Simulation summary

Task: estimate the r2SCAN result for GeOF2 [Pnna].
Answer: non-SOC r2SCAN band gap 4.87 eV

Task: estimate the r2SCAN result for C4H12N4O7Zn [P-1].
Answer: non-SOC r2SCAN band gap 3.78 eV

Q: What does r2SCAN give for Rb3AlBi2 [Ibam]?
A: The non-SOC r2SCAN band gap is 0.45 eV.

Task: estimate the r2SCAN result for C7H13CoN6 [P21/m].
Answer: non-SOC r2SCAN band gap 3.97 eV

Measurements on Bi2Pd(SeO3)4 (P21/c) find a band gap of 2.06 eV (powder, diffuse reflectance absorption edge).
Q: What does r2SCAN give for Bi2Pd(SeO3)4 [P21/c]?
A: The non-SOC r2SCAN band gap is 2.31 eV.

Q: What does r2SCAN give for Rb3Na2Cl3F2 [I4/mmm]?
A: The non-SOC r2SCAN band gap is 5.52 eV.

Task: estimate the r2SCAN result for Bi2ZnTiO6 [P4mm].
Answer: non-SOC r2SCAN band gap 1.93 eV

Task: estimate the r2SCAN result for C12H9Br3N2Zn [P-1].
Answer: non-SOC r2SCAN band gap 2.08 eV

Q: What does r2SCAN give for Sr2LaPaP4 [P2/m]?
A: The non-SOC r2SCAN band gap is 0.56 eV.

Q: What does r2SCAN give for C14H16N6O4 [P21]?
A: The non-SOC r2SCAN band gap is 3.90 eV.

Q: What does r2SCAN give for CsGaO2 [Pbca]?
A: The non-SOC r2SCAN band gap is 3.96 eV.

Q: What does r2SCAN give for TlInF4 [C2/c]?
A: The non-SOC r2SCAN band gap is 3.36 eV.